Computed values

crystal  symmetry  system  theory  remark  result  observed
MgZr3Co4  R-3m  -  DFT-r2SCAN  -  formation enthalpy -0.2 eV atom⁻¹  -
fcc Sn  -  -  DFT-PBEsol  doubtful: the k-mesh, or the interpolation on it, may be too coarse  atomic volume 26 Å3/atom  Sn (I41/amd): volume 27.05 Å³/atom (diffraction)
monoclinic Hf₃IrSi₃  No. 12  -  DFT-r2SCAN  -  Drude plasma frequency 2.66 eV; √⟨v_F²⟩ 3.24 ×10⁵ m/s; interconnect figure of merit ρλ 25.5 ×10⁻¹⁶ Ω m²; ħω_p,min 2.41 eV; Drude plasma energy (maximum over directions) 2.96 eV; resistivity–mean free path product along the best axis 22.7 ×10⁻¹⁶ Ω m²  -
hexagonal La2O3  P-3m1  Ge on La's site next to interstitial O  DFT-HSE06  the host may rearrange around Ge_La–O_i(-3); some electrons of Ge_La–O_i(-5) may be the host's own; the host may rearrange around Ge_La–O_i(-5)  (3−/5−) thermodynamic transition level above the valence band edge 4.85 eV; (3−/5−) thermodynamic transition level below the conduction band edge 0.46 eV  -
orthorhombic CuMgVO₄  No. 63  vanadium monovacancy (v_V)  r²SCAN with HSE06 band edges  -  unpaired-spin count for q = -1 4; unpaired-spin count for q = -2 3; unpaired-spin count for q = -3 2  -
CuMg2AlS4  Pmn21  -  DFT-r2SCAN  -  atomic volume 21 Å3/atom  -
rhombohedral K₂Pd₂Tl  No. 166  -  r²SCAN+rVV10  -  Fermi-level DOS projected onto Pd 4d orbitals (per eV per Pd atom) 0.21; Fermi-level DOS projected onto Tl 6s orbitals (per eV per Tl atom) 0.12; Fermi-level DOS projected onto Tl 6p orbitals (per eV per Tl atom) 0.63  -
trigonal K₃Li₂VF₈  No. 164  -  r²SCAN+U  -  ab-plane effective electron mass 20 m₀  -
cubic TiFeRhGa  No. 216  -  DFT-r2SCAN  -  single-axis rms displacement u_rms (Ti, 298 K) 0.059 Å; single-axis rms displacement u_rms (Fe, 298 K) 0.060 Å; single-axis rms displacement u_rms (Rh, 298 K) 0.056 Å; single-axis rms displacement u_rms (Ga, 298 K) 0.063 Å  -
Gd2Si2O7  P21/c  (010) surface, ending in O (out of GdO) over half a plane of O, half a plane of O, Si, O, Gd (out of GdO) and GdSiO  DFT-r2SCAN  -  occupied surface-state level above the bulk VBM 0.35 eV; empty surface state depth below E_C 0.30 eV; average surface stress (f_xx + f_yy)/2 (positive in tension) 1.7 N/m  -
K2ZnMnF6  Fm-3m  -  r²SCAN+U  -  calculated band gap E_g 3.5 eV  -
cubic Y₃In₅O₁₂  No. 230  -  DFT-r2SCAN  -  formation enthalpy -2.5 eV atom⁻¹  -
ScAuSi  P-6m2  -  r²SCAN with spin–orbit coupling  The undoped crystal's own electrons and holes change the coefficient by 10 μV/K or more up to 10²⁰ per cm³ at 300 K, up to 10²⁰ at 600 K and up to 10²⁰ at 900 K, and the second set's often at heavier doping and lower temperature too. Those values, of which some even have their sign reversed, hang on the overlap, and on giving electrons and holes the same relaxation time. r2SCAN can close a real gap. HSE06 gives these bands no gap  undoped electrical conductivity over relaxation time at room temperature 42 ×10¹⁸ per Ω m s; undoped electrical conductivity over relaxation time at 600 K 45 ×10¹⁸ per Ω m s; undoped electrical conductivity over relaxation time at 900 K 51 ×10¹⁸ per Ω m s  -
monoclinic Al₇BN₈  No. 8  Cr-on-Al substitution (CrAl), 4b (0.34, 0.24, 0.17)  r²SCAN with HSE06 band edges  -  (3+/2+) thermodynamic transition level above the valence band edge 0.76 eV; (3+/2+) thermodynamic transition level below the conduction band edge 4.32 eV; (2+/+) thermodynamic transition level above the valence band edge 1.49 eV; (2+/+) thermodynamic transition level below the conduction band edge 3.60 eV; (+/0) thermodynamic transition level above the valence band edge 2.59 eV; (+/0) thermodynamic transition level below the conduction band edge 2.49 eV  -
tetragonal LaMn₂GeSi  No. 107  ferromagnetic (100) planes stacked antiferromagnetically  DFT-r2SCAN  -  net magnetic moment μ 0.0 μ_B/atom  -
Ca3GaAs3  Pnma  holes  r²SCAN with spin–orbit coupling  The undoped crystal's own electrons and holes change the coefficient by 10 μV/K or more up to 10¹⁹ per cm³ at 900 K, and the second set's often at heavier doping and lower temperature too. Those values hang on the gap, and on giving electrons and holes the same relaxation time. r2SCAN usually makes a gap too narrow. HSE06 gives these bands a gap of 0.95 eV  S (600 K, doping 1e+18 cm⁻³) 500 μV K⁻¹; S (600 K, doping 1e+19 cm⁻³) 314 μV K⁻¹; S (600 K, doping 1e+20 cm⁻³) 155 μV K⁻¹; S (600 K, doping 1e+21 cm⁻³) 46 μV K⁻¹  -
orthorhombic Pt₆Zn₅Ge  No. 71  -  DFT-r2SCAN  -  average Bader volume per Pt atom 18.4 Å^3; average Bader volume per Zn atom 10.2 Å^3; average Bader volume per Ge atom 11.4 Å^3  -
monoclinic Ag₂Al₂GeS₆  No. 12  -  DFT-r2SCAN  -  energy separation between the two highest valence bands 0.07 eV  -
Hf2InTe4  P2/m  -  WC  -  average DOS within approximately ±0.2 eV of the Fermi level 0.410 states/eV per atom  -
monoclinic InIrO₄  No. 13  -  DFT-r2SCAN  -  net magnetic moment μ 0.0 μ_B/atom  -
cubic TaZn₇  No. 225  +3% uniaxial deformation along [111]  OFR2  doubtful  strain-induced change in total energy 4.155 meV/atom  -
monoclinic Pd₂Pt₃Cu  No. 15  -  DFT-r2SCAN  -  nearest-neighbour Pd–Cu distance 2.68 Å; nearest-neighbour Pd–Pt distance 2.68 Å; Pt–Pt nearest-neighbor distance 2.71 Å  -
orthorhombic PtCuAl  No. 43  -  DFT-r2SCAN  -  Fermi-level DOS projected onto Pt 5d orbitals (per eV per Pt atom) 0.15; Fermi-level DOS projected onto Cu 3d orbitals (per eV per Cu atom) 0.051; Fermi-level DOS projected onto Al 3p orbitals (per eV per Al atom) 0.19  -
trigonal Pb₃Zr₂TiO₉  No. 156  -  DFT-r2SCAN  signs depend on the cell's orientation  electronic term of the EO tensor element r33 -1.47 pm/V; electronic term of the EO tensor element r51 -0.22 pm/V; electronic term of the EO tensor element r22 0.61 pm/V; electronic term of the EO tensor element r13 -0.20 pm/V  -